{"formula": "GaFeRh2", "sg": "I4/mmm", "xc": "r²SCAN", "average volume per atom [Å³ per atom]": 13}
{"formula": "K2PdF6", "sg": "P-3m1", "xc": "HSE06", "calculated minimum direct band gap [eV]": 4.39}
{"formula": "AlB2-type yttrium diboride", "xc": "r²SCAN", "average volume per atom [Å³ per atom]": 12, "experimental value": "volume = 11.98 Å³/atom (diffraction)"}
{"formula": "HgSrO2", "sg": "R-3m", "xc": "r2SCANh", "calculated VBM–CBM gap [eV]": 3.7}
{"formula": "Rb3Ag3Sb2", "sg": "R-3m", "xc": "r²SCAN", "average volume per atom [Å³ per atom]": 34}
{"formula": "TlKO", "sg": "C2/m", "xc": "HSE06, on the structure from r2SCAN+rVV10, of the electrons alone, at long wavelengths", "index of refraction calculated with HSE06": 2.134, "HSE06 birefringence": 0.253}
{"formula": "AlGaCu", "sg": "P4mm", "xc": "r²SCAN", "magnetic moment per atom [Bohr magnetons per atom]": 0.0}
{"formula": "CrMnTe2", "sg": "P-3m1", "xc": "r²SCAN", "mass density [g/cm3]": 6.25, "energy of cohesion [eV/atom]": 3.23, "DOS at the Fermi level [per eV per atom]": 0.42}